We ran r2SCAN+rVV10 on a-Se<sub>0.52</sub>Ge<sub>0.26</sub>Te<sub>0.22</sub> (remark: a learned potential made the glass) and found that its electronic dielectric constant is 7.60 and its zero-frequency dielectric constant is 10.8.
We ran r2SCAN-L on Zr substituting for Ta in Ba2BiTaO6 (R-3) (1 in 4) and found that its theoretical largest energy gap near the Fermi level is 2.477 eV and its theoretical ε(lowest unoccupied) − ε(highest occupied) is 0.000 eV. When Ba2BiTaO6 (R-3) is measured, the band gap is 3.2 eV (film, 40 nm, optical absorption).
When RhMnAgCl<sub>6</sub> (P-31c, #163) is calculated with r2SCAN+U, the distance to the convex hull is 11 meV atom⁻¹ and the density ρ is 3.93 g/cm3.
When FeCr<sub>5</sub> (Cmmm, #65) is calculated with DFT-r2SCAN, the small-sphere absorption in water over the 400–700 nm range is 7.3 μm²/μm³ and the small-sphere absorption in water over the 700–1350 nm range is 2.2 μm²/μm³.
When a self-trapped electron polaron in kermesite (antimony oxysulfide) is calculated with r2SCAN+rVV10 (remark: no self-trapped carrier was found), the trapping energy E<sub>trap</sub> is 0.00 eV.
When K2NiF4-type distrontium stannate (I4/mmm, #139) is calculated with DFT-r2SCAN, the distance to the convex hull is 6 meV atom⁻¹, the cohesion energy is 5.24 eV per atom, the density ρ is 5.72 g/cm3 and the spin-orbit-corrected formation energy per atom is -2.633 eV per atom.
When Li4Zr3S8 (R-3m) is calculated with DFT-HSE06, the theoretical direct band gap is 1.92 eV and the theoretical band gap with SOC is 1.88 eV.
We ran DFT-PBEsol on ZnFe<sub>6</sub>Ge (P4/mmm, #123) (+1.6% equibiaxial strain in (001)) and found that its min. optical phonon freq. at Γ (imag. as negative) is 163.3 cm⁻¹.